Crystal	Space group	System	experimental value	Method	Result
Fe₄Ir₇Ni	P3̄m1, no. 164	Ru_Fe (site 1 of 2), doped with 25% ruthenium	-	r²SCAN	lattice constant a 2.694 Å; lattice constant c 25.76 Å; mean distance from the doped site to its 12 nearest neighbours 2.685 Å; change in volume per atom 0.589 %
Bi₇O₅F₁₁	C2, no. 5	-	a = 13.524, b = 5.529, c = 9.189 Å (293 K, powder X-ray diffraction, on the paper's own axes)	r2SCAN+D4	lattice constant a 13.498 Å; lattice constant b 5.501 Å; lattice constant c 9.152 Å; cell angle β 95.69 degrees